Experimental results

- Sr2CrTaO6 (Fm-3m, 40 atoms per cell, 295 K, neutron powder diffraction): cell volume V (experimental) 489.9 Å³
- K2TeH10N2O14 (P21/c, Z = 2, diffraction): cell volume V (experimental) 652.4 Å³
- ZnFe2O4 (Fd-3m, Z = 8, powder XRD): cell volume V (experimental) 596.7 Å³
- Pt12Si5 (β, Ni12P5 type, I4/m, Z = 2): cell volume V (experimental) 511.5 Å³
- Na4SnO4 (P-1, 18 atoms per cell, 293 K, diffraction): cell volume V (experimental) 271 Å³
- PdRhO2 (R-3m, hexagonal axes, 12 atoms per cell, 295 K, powder X-ray diffraction): cell volume V (experimental) 143.3 Å³
- TiCu (P4/nmm, 4 atoms per cell, diffraction): cell volume V (experimental) 56.87 Å³
- NaNiF3 (Pnma, 20 atoms per cell, diffraction): cell volume V (experimental) 228.4 Å³
- NbN (hexagonal, P63/mmc, 8 atoms per cell): cell volume V (experimental) 85.51 Å³
- KC4O4N2H3 (C2/c, 112 atoms per cell, 125 K, diffraction): cell volume V (experimental) 1295 Å³
- Al8Fe4Zr (I4/mmm, Z = 2): cell volume V (experimental) 373.6 Å³
- ThP2H2CO8 (Pna21, Z = 4, 193 K, diffraction): cell volume V (experimental) 771.6 Å³